## monoclinic Ba3BiRuIrO9 in Cc
r2SCAN results
magnetic moment per atom: 0.0 μB per atom

## tetragonal gadolinium cobalt germanide GdCoGe3 in I4mm
HSE06 results
magnetic moment per atom: 1.4 μB per atom

## rhombohedral aluminium arsenite in R-3
HSE06 results
magnetic moment per atom: 0.0 μB per atom

## trigonal titanium(II) bromide in P-3m1
r2SCAN+U+rVV10 results
magnetic moment per atom: 0.0 μB per atom

## hexagonal mercury vanadium telluride HgVTe2 in P63/mmc
r2SCAN results
magnetic moment per atom: 0.0 μB per atom

## monoclinic sodium uranium molybdenum oxide Na2UMoO6 in P21/c
r2SCAN+U results
magnetic moment per atom: 0.2 μB per atom

## Li2CuO2 in C2/m
r2SCAN results
magnetic moment per atom: 0.0 μB per atom
expt.: Li2CuO2 (Immm): saturation moment per atom = 0.198 μB (single crystal, in a saturating field, 1.45 K, pulsed-field magnetization to 60 T)

## trigonal tellurium(IV) oxide in P3221
r2SCAN+rVV10 results
magnetic moment per atom: 0.0 μB per atom

## tetragonal Ba5Ag2Ga intermetallic in I4/mcm
r2SCAN results
magnetic moment per atom: 0.0 μB per atom

## monoclinic Sr7Ga16PoTe16Se16 in P2
HSEsol results
magnetic moment per atom: 0.0 μB per atom

## Li5Cu12Al12 in I-43m
r2SCAN results
magnetic moment per atom: 0.0 μB per atom

## trigonal beryllium gallium thorium nitride BeGa2ThN4 in P3121
r2SCAN results
magnetic moment per atom: 0.0 μB per atom